DFT results

A C_i center in Si33.33O66.67 glass (average over sites) was studied in hybrid DFT (HSE06) (remark: this method missed its lab check; a learned potential made the glass; HSE06 spreads holes too much in silica; often inside a band), where its vertical (Franck–Condon) +1 → +2 transition level above the VBM equals -0.59 eV, its E_C − E_t, vertical transition +1 → +2 equals 8.09 eV, its vertical (Franck–Condon) -1 → -2 transition level above the VBM equals 8.60 eV and its E_C − E_t, vertical transition -1 → -2 equals -1.11 eV.
Within r2SCAN+rVV10, HfZrO4(001) [P21] [ferroelectric hafnia (100)] with a ZrN(100) [Fm-3m] overlayer (remark: this method failed a lab check: work of separation) is found to have a work of separation of 2.08 J m⁻².
Within r2SCAN+rVV10, B2O3(01-11) [P3121] with a BaF2(110) [Fm-3m] overlayer is found to have a work of separation of 0.525 J m⁻², a shortest distance across the interface of 1.45 Å and an interface dipole potential of -1.69 eV.
BN (boron nitride) (space group No. 187) was studied in hybrid DFT (HSE06), where its calculated E_g equals 5.7 eV. Experiment gives BN (P-6m2) an optical gap of 6.04 eV (deep-UV cryogenic micro-photoluminescence of the exciton).
Within r2SCAN+rVV10, ZrO2(110) [Pca21] with a ScAl3(110) [Pm-3m] overlayer (remark: this method failed a lab check: work of separation) is found to have a work of separation of 1.72 J m⁻².
Within r2SCAN with spin–orbit coupling, mobile electrons in elpasolite Cs2NaTbCl6 is found to have a largest ratio of power factor to scattering time at 300 K of 11 ×10¹⁰ W/(m K² s), a largest ratio of power factor to scattering time at 600 K of 24 ×10¹⁰ W/(m K² s) and a largest ratio of power factor to scattering time at 900 K of 29 ×10¹⁰ W/(m K² s).
Within DFT (r2SCAN), the (201) facet of ZnAl2Te4 (zinc aluminum telluride) (space group No. 112) (remark: perhaps lowered by a distortion) is found to have an E_surf of 0.4 J m⁻².
Sc4GeSiN2 (space group P-6m2) was studied in DFT (r2SCAN), where its unscreened Drude plasma energy equals 4.00 eV, its lowest principal unscreened plasma frequency equals 1.69 eV, its ħω of the lowest plasmon equals 14.31 eV, its quasi-static Q_LSPR (−ε_1/ε_2) at 633 nm equals 0.01 and its solar energy absorption of an opaque layer equals 45 %.